First-principles data

AlZnBa (P-6m2) was studied in r²SCAN, where its average volume per atom equals 30.0 Å^3/atom. Within HSE, Fe10O9F11 (P1) is found to have a largest absolute integrated magnetization in any Fe atomic sphere of 3.93 μB and a largest absolute integrated magnetization in any O atomic sphere of 0.30 μB. Within the Bethe-Salpeter equation (on r²SCAN's bands), CaSr3B8O16 (Pba2) (gap: HSE06) is found to have a lowest singlet exciton binding energy from the Bethe–Salpeter equation of 1.139 eV and a singlet–triplet energy gap ΔE_ST of 162.5 meV. Sn2PtIrLa (P4/nmm) was studied in r²SCAN, where its main component V_zz of the EFG tensor at La equals 5.24 ×10²¹ V/m², its η_Q(La) equals 0.00, its abs(C_Q) for La equals 26.1 MHz and its La NQR frequency ν_NQR (highest line) equals 5.59 MHz. PdLaO3 (R-3c) was studied in r²SCAN, where its local magnetic moment on Pd equals 0.17 μB. CoMn3 (P4/mmm) was studied in r²SCAN, where its magnetization equals 1.12 T and its spin polarization at the Fermi level equals 25 %. A neutral Li interstitial in BaAl2S2Se2 (Cccm) (42-atom cell) was studied in PBEsol0, where its calculated widest band gap in the vicinity of the Fermi level equals 3.349 eV, its calculated energy gap between occupied and unoccupied states equals 1.372 eV, its net μ_spin per cell equals 1 μB and its largest atomic spin magnetic moment equals 0.033 μB. Within r²SCAN, PuAc2Rb3O6 (C2/m) is found to have a convex hull distance ΔE_hull of 22 meV atom⁻¹, an atomisation energy per atom of 5.18 eV/atom, a crystallographic density D_x of 7.13 g/cm³ and a ΔE_f with SOC of -2.709 eV/atom. Within r²SCAN, In2Pd9V (P4/mmm) is found to have an average Bader volume per V atom of 10.1 Å^3, an average Bader volume per Pd atom of 16.3 Å^3 and an average Bader volume per In atom of 14.6 Å^3. AlGaInP3 (I4mm) (on the lattice of InGaAlAs3) was studied in GGA-PBEsol, where its density of states N(E) averaged over approximately E_F ± 0.2 eV equals 0.343 states/eV per atom. Within r²SCAN+rVV10, Sr2LaBeO5 (Pnma) is found to have a ΔE_f of -3.07 eV/atom. Within r²SCAN, the (001) surface of TaW (Cmmm) (ending in W over Ta and, on the other side, ending in Ta over W) is found to have an average surface energy of 3.10 J m-2 and a mean direction-averaged surface stress (tensile positive) of 4.6 N/m. Within r²SCAN, HfRh4Zn3 (P4/mmm) is found to have an unscreened plasma frequency of 4.53 eV, a root-mean-square Fermi velocity of 5.88 ×10⁵ m/s, a ρλ of 14.5 ×10⁻¹⁶ Ω m², a minimum plasma frequency of 4.28 eV, a largest principal value of ω_p of 4.65 eV and a figure of merit ρλ along the optimal transport axis of 13.7 ×10⁻¹⁶ Ω m². Within r²SCAN + spin-orbit coupling, n-type conduction in CuLaSi (P63/mmc) (remark: The undoped crystal's own electrons and holes change the coefficient by 10 μV/K or more up to 10²¹ per cm³ at 300 K, up to 10²¹ at 600 K and up to 10²¹ at 900 K, and the second set's often at heavier doping and lower temperature too. Those values hang on the overlap, and on giving electrons and holes the same relaxation time. r2SCAN can close a real gap. HSE06 gives these bands no gap) is found to have a S at carrier concentration 1e+21 cm⁻³ and T = 900 K of -26 uV/K. Sc3AgC (R-3c) was studied in r²SCAN, where its mean Bader effective charge Q_B of Sc equals 1.56 e, its mean Bader effective charge Q_B of Ag equals -2.31 e and its mean Bader effective charge Q_B of C equals -2.39 e. In3K2RbF12 (R-3m) was studied in r²SCAN, where its electron effective mass m* equals 0.65 mₑ. Within r²SCAN, C4H7I2NS2 (Cc) is found to have a cell parameter a of 16.44 Å, a b lattice parameter of 5.996 Å, a crystallographic density D_x of 2.520 g/cm³, an average distance from each atom to its closest neighbor of 1.410 Å, a β (conventional cell) of 126.8 deg and a shortest center-to-vertex distance in the N coordination polyhedron of 1.321 Å. In experiments on it, a = 16.121, b = 5.95, c = 13.105 Å (293 K, X-ray diffraction, on the paper's own axes). The (110) surface of AlIrFeNb (F-43m) (6.4 Å film) was studied in PBEsol+DMFT, where its maximum long-time d-shell magnetic moment in the paramagnetic phase equals 1.508 μB, its highest instantaneous on-site magnetic moment of the d electrons equals 2.229 μB and its mass enhancement m*/m equals 2.538. The neutral yttrium self-interstitial (Y_{i}) in Y4SbAsSe2 (P2/m) (32-atom cell) was studied in HSE12, where its density of states N(E) averaged over approximately E_F ± 0.4 eV equals 0.322 states/eV per atom. NH4CuPO4·H2O (P21/c) was studied in r²SCAN+U+rVV10, where its average volume per atom equals 8.4 Å^3/atom. As measured, CuPH6NO5 (Pmn21) has a volume of 8.38 Å³/atom (diffraction). Rb3CeAs2O8 (P-3m1) was studied in r²SCAN+U, where its ΔE_f equals -2.27 eV/atom. Within BLYP+D3, InGa5N6 (P3m1) (remark: doubtful: it includes the strain energy of another functional's geometry) is found to have a ΔE_f of -0.52 eV/atom. Within r²SCAN, CuTm3O6 (P-1) is found to have a ΔE_f of -3.17 eV/atom. Within r²SCAN+rVV10, FeBa2SbS5 (Pnma) is found to have a shear elastic modulus of 19.7 GPa, a Young modulus of 49.4 GPa, a Poisson ratio (ν) of 0.26, a crystallographic density D_x of 4.27 g/cm³, a bulk modulus of 33.5 GPa and a universal anisotropy index A^U of 0.62. Within r²SCAN+SOC, the (111) surface of CaTl3 (Pm-3m) (22.0 Å film) (remark: doubtful: it includes the strain energy of another functional's geometry) is found to have a surface formation energy of 0.42 J m-2. Within r²SCAN, Cu4Er3Si4 (Immm) is found to have a pressure coefficient of the highest-frequency mode of 4.3 cm-1/GPa, a −∂ln ν/∂ln V for the topmost phonon mode of 1.28, a lowest Grüneisen parameter among modes from 50 cm-1 upward of 1.28 and a modulus of volume elasticity of 120 GPa. Within r²SCAN, Sn2Zn2AsP3 (C2) is found to have an elastic constant C11 of 126 GPa, an elastic constant C12 of 52.2 GPa, an elastic constant C13 of 35.1 GPa, an elastic constant C22 of 107 GPa, an elastic constant C23 of 52.0 GPa and an elastic constant C33 of 125 GPa. A neutral Cd vacancy in HgCd3Te4 (P-43m) (Cd-rich) was studied in r²SCAN+rVV10, where its ΔE_f without atomic relaxation equals 2.98 eV and its variation of the total magnetic moment equals 0.0 μB. The (210) surface of Al3Ru4B2 (P4/mmm) (terminated by Al over Ru and, on the other side, terminated by Ru over Al) was studied in r²SCAN, where its average surface energy equals 2.59 J m-2 and its mean direction-averaged surface stress (tensile positive) equals 2.0 N/m. rock-salt MnO (Fm-3m) was studied in r²SCAN+U, where its magnetization M equals 0.00 Bohr magnetons per atom. Within r²SCAN, YPd9Sn2 (P4/mmm) is found to have an unscreened Drude plasma energy of 2.92 eV, a smallest principal Drude plasma energy ħω_p of 2.55 eV, a plasmonic figure of merit −ε′/ε″ at 633 nm of 0.14, a percentage of solar radiation absorbed by an opaque slab of 40 %, a T_lum (film thickness 10 nm) of 17 % and a width of the energy range where the principal components of Re ε differ in sign of 0.00 eV. a SrF2(111)/ThO2(111) junction was studied in r²SCAN+rVV10 with HSE06 band edges, where its valence band step from ThO2 to SrF2 equals -3.01 eV and its conduction band step from ThO2 to SrF2 equals 0.0251 eV.